{"compound": "orthorhombic Na4(AsO4)(OH)", "space_group": "No. 62", "method": "r2SCAN meta-GGA", "bulk over shear modulus": 1.73, "longitudinal sound speed [km/s]": 5.46, "transverse sound speed [km/s]": 3.12, "mean sound speed [km/s]": 3.46, "Debye temperature [K]": 447, "minimum lattice thermal conductivity [W/(m K)]": 1.2}
{"compound": "rhombohedral Sc2Ag2C", "space_group": "No. 166", "method": "r2SCAN meta-GGA", "remark": "metallic, and in good metals electrons carry most of the heat", "bulk over shear modulus": 2.30, "longitudinal sound speed [km/s]": 4.88, "transverse sound speed [km/s]": 2.56, "mean sound speed [km/s]": 2.86, "Debye temperature [K]": 329, "minimum lattice thermal conductivity [W/(m K)]": 0.83}
{"compound": "tetragonal Ti3PdAl4", "space_group": "No. 123", "method": "r2SCAN meta-GGA", "remark": "metallic, and in good metals electrons carry most of the heat", "bulk over shear modulus": 1.82, "longitudinal sound speed [km/s]": 6.89, "transverse sound speed [km/s]": 3.88, "mean sound speed [km/s]": 4.31, "Debye temperature [K]": 514, "minimum lattice thermal conductivity [W/(m K)]": 1.3}
{"compound": "VF2", "space_group": "P42/mnm", "method": "r²SCAN+U", "bulk over shear modulus": 3.61, "longitudinal sound speed [km/s]": 6.08, "transverse sound speed [km/s]": 2.73, "mean sound speed [km/s]": 3.08, "Debye temperature [K]": 395, "minimum lattice thermal conductivity [W/(m K)]": 1.2}
{"compound": "triclinic (C2H10N2)(C4H2O4)", "space_group": "No. 2", "method": "r²SCAN+rVV10", "bulk over shear modulus": 3.41, "longitudinal sound speed [km/s]": 5.02, "transverse sound speed [km/s]": 2.31, "mean sound speed [km/s]": 2.60, "Debye temperature [K]": 389, "minimum lattice thermal conductivity [W/(m K)]": 1.4}
{"compound": "tetragonal Pr2MgNi2", "space_group": "No. 127", "method": "r2SCAN meta-GGA", "remark": "metallic, and in good metals electrons carry most of the heat", "bulk over shear modulus": 2.54, "longitudinal sound speed [km/s]": 3.88, "transverse sound speed [km/s]": 1.97, "mean sound speed [km/s]": 2.21, "Debye temperature [K]": 234, "minimum lattice thermal conductivity [W/(m K)]": 0.55}
{"compound": "hexagonal CaPt2Si", "space_group": "No. 180", "method": "r2SCAN meta-GGA", "remark": "metallic, and in good metals electrons carry most of the heat", "bulk over shear modulus": 3.55, "longitudinal sound speed [km/s]": 4.29, "transverse sound speed [km/s]": 1.94, "mean sound speed [km/s]": 2.19, "Debye temperature [K]": 243, "minimum lattice thermal conductivity [W/(m K)]": 0.63}
{"compound": "tetragonal Ag2MgSiS4", "space_group": "No. 121", "method": "r2SCAN meta-GGA", "bulk over shear modulus": 3.56, "longitudinal sound speed [km/s]": 4.81, "transverse sound speed [km/s]": 2.17, "mean sound speed [km/s]": 2.45, "Debye temperature [K]": 262, "minimum lattice thermal conductivity [W/(m K)]": 0.66}
{"compound": "monoclinic Sc4Rh2In5", "space_group": "No. 10", "method": "r2SCAN meta-GGA", "remark": "metallic, and in good metals electrons carry most of the heat", "bulk over shear modulus": 2.00, "longitudinal sound speed [km/s]": 4.39, "transverse sound speed [km/s]": 2.41, "mean sound speed [km/s]": 2.68, "Debye temperature [K]": 289, "minimum lattice thermal conductivity [W/(m K)]": 0.67}
{"compound": "Ca3Cr2Si3O12", "space_group": "Ia-3d", "experimental value": "longitudinal speed of sound 8.6 km/s (uvarovite (garnet)), transverse speed of sound 4.89 km/s (uvarovite (garnet)), mean speed of sound 5.44 km/s (measured elastic constants), Debye temperature 733 K (single crystal, from elastic constants, mean sound speed from measured single-crystal elastic constants)", "method": "r²SCAN+U", "bulk over shear modulus": 1.69, "longitudinal sound speed [km/s]": 8.67, "transverse sound speed [km/s]": 4.99, "mean sound speed [km/s]": 5.54, "Debye temperature [K]": 746, "minimum lattice thermal conductivity [W/(m K)]": 2.1}
{"compound": "cubic Y4SnBi3", "space_group": "No. 221", "method": "r²SCAN+rVV10", "remark": "metallic, and in good metals electrons carry most of the heat", "bulk over shear modulus": 1.97, "longitudinal sound speed [km/s]": 3.69, "transverse sound speed [km/s]": 2.03, "mean sound speed [km/s]": 2.26, "Debye temperature [K]": 215, "minimum lattice thermal conductivity [W/(m K)]": 0.44}
{"compound": "La2ZnIrO6", "space_group": "P21/c", "method": "r2SCAN meta-GGA", "bulk over shear modulus": 3.40, "longitudinal sound speed [km/s]": 5.32, "transverse sound speed [km/s]": 2.44, "mean sound speed [km/s]": 2.75, "Debye temperature [K]": 352, "minimum lattice thermal conductivity [W/(m K)]": 1.0}
{"compound": "monoclinic TiV5C4", "space_group": "No. 12", "method": "r2SCAN meta-GGA", "remark": "metallic, and in good metals electrons carry most of the heat", "bulk over shear modulus": 2.04, "longitudinal sound speed [km/s]": 8.32, "transverse sound speed [km/s]": 4.53, "mean sound speed [km/s]": 5.05, "Debye temperature [K]": 687, "minimum lattice thermal conductivity [W/(m K)]": 2.0}
{"compound": "Zr3IrPdAuZn3", "space_group": "P-6", "method": "r2SCAN meta-GGA", "remark": "metallic, and in good metals electrons carry most of the heat", "bulk over shear modulus": 2.75, "longitudinal sound speed [km/s]": 4.58, "transverse sound speed [km/s]": 2.26, "mean sound speed [km/s]": 2.54, "Debye temperature [K]": 291, "minimum lattice thermal conductivity [W/(m K)]": 0.75}
{"compound": "hexagonal Ba2AuZnSn2", "space_group": "No. 187", "method": "r2SCAN meta-GGA", "remark": "metallic, and in good metals electrons carry most of the heat", "bulk over shear modulus": 1.82, "longitudinal sound speed [km/s]": 3.33, "transverse sound speed [km/s]": 1.88, "mean sound speed [km/s]": 2.09, "Debye temperature [K]": 196, "minimum lattice thermal conductivity [W/(m K)]": 0.39}
{"compound": "La2GaSn2", "space_group": "C2/m", "method": "r2SCAN meta-GGA", "remark": "metallic, and in good metals electrons carry most of the heat", "bulk over shear modulus": 1.72, "longitudinal sound speed [km/s]": 3.90, "transverse sound speed [km/s]": 2.23, "mean sound speed [km/s]": 2.48, "Debye temperature [K]": 239, "minimum lattice thermal conductivity [W/(m K)]": 0.49}